Calculated properties

HSE06 run on strontium magnesium aluminum nitride SrMg₂Al₂N₄ (Cm) finished: calculated E_gap = 3.67 eV
AM05 run on CoP2 (P21/c) finished: calculated E_gap = 0.51 eV; vs experiment: band gap = 0.34 eV (powder, temperature dependence of resistivity)
AM05 run on barium copper oxide BaCu₃O₄ (Cmmm) finished: calculated E_gap = 0.00 eV
rev-vdW-DF2 run on NbC (Immm), on the lattice of NbB finished: calculated E_gap = 0.00 eV; vs experiment: unstrained NbC (Fm-3m): band gap = 0 eV (a metal, no gap)
HSE06 run on Mg3Pt7, (100) film, about 14 Å thick ({110} on the underlying cubic axes), with Cd for the outermost Mg finished: calculated E_gap = 0.00 eV
HSE06 run on BeSe (P63/mmc) finished: calculated E_gap = 1.04 eV; vs experiment: BeSe (F-43m): band gap = 4.0 eV
HISS run on indium gallium nitride InGaN₂ (P-3m1) finished: calculated E_gap = 2.22 eV; vs experiment: In0.5Ga0.5N (alloy, wurtzite, P63mc): band gap = 1.75 eV (film, 295 K, optical absorption)
r²SCAN run on Ca₃Ag₂Al intermetallic (P4/mmm) finished: calculated E_gap = 0.00 eV